DFT results

Within r²SCAN, Co4AgGa5 (space group P4/mmm, no. 123) is found to have an energy above the convex hull of 57 meV atom⁻¹, a cohesive energy of 3.71 eV atom⁻¹, a DOS at the Fermi level of 0.29 per eV per atom, an unrenormalized Sommerfeld coefficient γ0 of 6.8 mJ/(mol K²) and a ρ_calc of 9.08 g/cm3.
Within PBEsol+DMFT, ScRuCoIn (space group F-43m, no. 216) is found to have an electronic specific heat coefficient of 13.176 mJ/(mol K²).
amorphous Zr41Ti25La23Sr11 oxide was studied in r²SCAN+rVV10 (remark: a learned potential made the glass), where its phonon entropy Sph (T = 300 K) equals 2.50 k_B per atom and its zero point energy EZP equals 64.4 meV atom⁻¹.
HgBeTe2 (space group I-42d, no. 122) was studied in r²SCAN+rVV10, where its molar heat capacity at constant volume at 50 K equals 43.2 J/(mol K), its molar heat capacity at constant volume at 100 K equals 65.2 J/(mol K), its molar heat capacity at constant volume at 200 K equals 83.6 J/(mol K), its molar heat capacity at constant volume at 298 K equals 90.8 J/(mol K), its molar heat capacity at constant volume at 600 K equals 97.2 J/(mol K) and its molar heat capacity at constant volume at 1000 K equals 98.8 J/(mol K).
Within PBEsol+DMFT, FeRuGa (space group P21/m, no. 11) is found to have an electronic specific heat coefficient of 51.66 mJ/(mol K²).
Within r²SCAN, GeNb4Se8 (space group P63/mmc, no. 194) is found to have an energy above the convex hull of 15 meV atom⁻¹, a cohesive energy of 4.75 eV atom⁻¹, a DOS at the Fermi level of 0.35 per eV per atom, an unrenormalized Sommerfeld coefficient γ0 of 10.9 mJ/(mol K²) and a ρ_calc of 6.01 g/cm3.
magnesium metagermanate (MgGeO3) (space group C2/m, no. 12) was studied in PET-OMAD-S (machine-learned potential), where its minimum optical phonon frequency ω_min at the Γ point (imaginary modes negative) equals 128.8 cm⁻¹, its mean linear expansion coefficient α at 300 K equals 9.610 ×10⁻⁶ K⁻¹, its Grüneisen parameter at 300 K equals 1.232, its heat capacity Cp at 300 K equals 91.20 J/(mol K) and its entropy S at T = 298.15 K equals 80.90 J/(mol K). Experiment gives MgGeO3 (R-3) a linear thermal expansion coefficient of 7.77 10⁻⁶/K (333 K, X-ray powder diffraction). Experiment gives MgGeO3 (phase not stated) a standard entropy of 70.5 J/(mol K) (298 K).
Within r²SCAN, Nb2PtAu (space group Cmmm, no. 65) is found to have an energy above the convex hull of 36 meV atom⁻¹, a cohesive energy of 5.90 eV atom⁻¹, a DOS at the Fermi level of 0.54 per eV per atom, an unrenormalized Sommerfeld coefficient γ0 of 5.12 mJ/(mol K²), a ρ_calc of 14.36 g/cm3 and a ΔEf with SOC of -0.430 eV atom⁻¹.
Within r²SCAN, Zr2TaRh (space group P4/mmm) is found to have an energy above the convex hull of 58 meV atom⁻¹, a cohesive energy of 6.58 eV atom⁻¹, a DOS at the Fermi level of 0.76 per eV per atom, an unrenormalized Sommerfeld coefficient γ0 of 7.12 mJ/(mol K²), a ρ_calc of 10.23 g/cm3 and a ΔEf with SOC of -0.390 eV atom⁻¹.
Au3O4 (space group P21/c) was studied in r²SCAN, where its molar heat capacity at constant volume at 50 K equals 38.5 J/(mol K), its molar heat capacity at constant volume at 100 K equals 70.0 J/(mol K), its molar heat capacity at constant volume at 200 K equals 116.2 J/(mol K), its molar heat capacity at constant volume at 298 K equals 141.4 J/(mol K), its molar heat capacity at constant volume at 600 K equals 164.5 J/(mol K) and its molar heat capacity at constant volume at 1000 K equals 170.8 J/(mol K).
Within r²SCAN+rVV10, Ca2LaInSe4 (space group P2/m, no. 10) is found to have a S_vib(50 K) of 48.0 J/(mol K), a S_vib(100 K) of 132.8 J/(mol K), a S_vib(200 K) of 252.8 J/(mol K), a S_vib(298 K) of 328.8 J/(mol K), a S_vib(600 K) of 465.6 J/(mol K) and a S_vib(1000 K) of 567.2 J/(mol K).
CaMgAg (space group Cmcm, no. 63) was studied in r²SCAN, where its energy above the convex hull equals 14 meV atom⁻¹, its cohesive energy equals 2.47 eV atom⁻¹, its DOS at the Fermi level equals 0.51 per eV per atom, its unrenormalized Sommerfeld coefficient γ0 equals 3.63 mJ/(mol K²) and its ρ_calc equals 3.82 g/cm3.
Within GGA-PBEsol, GaAl3Sb4 (space group I-42m) is found to have a minimum optical phonon frequency ω_min at the Γ point (imaginary modes negative) of 57.89 cm⁻¹, a mean linear expansion coefficient α at 300 K of 3.952 ×10⁻⁶ K⁻¹, a Grüneisen parameter at 300 K of 0.482, a heat capacity Cp at 300 K of 184.56 J/(mol K) and an entropy S at T = 298.15 K of 278.96 J/(mol K).
Within r²SCAN, GdPa2O6 (space group Immm, no. 71) is found to have an energy above the convex hull of 0.0 meV atom⁻¹, a cohesive energy of 7.70 eV atom⁻¹, a DOS at the Fermi level of 0.36 per eV per atom, an unrenormalized Sommerfeld coefficient γ0 of 7.65 mJ/(mol K²), a ρ_calc of 9.89 g/cm3 and a ΔEf with SOC of -3.957 eV atom⁻¹.
CuAg2Au8 (space group C2/m, no. 12) was studied in r²SCAN, where its energy above the convex hull equals 18 meV atom⁻¹, its cohesive energy equals 3.40 eV atom⁻¹, its DOS at the Fermi level equals 0.28 per eV per atom, its unrenormalized Sommerfeld coefficient γ0 equals 7.2 mJ/(mol K²), its ρ_calc equals 16.49 g/cm3 and its ΔEf with SOC equals -0.040 eV atom⁻¹.
RuIrO4 (space group Cmmm, no. 65) was studied in PBEsol+DMFT, where its electronic specific heat coefficient equals 11.040 mJ/(mol K²).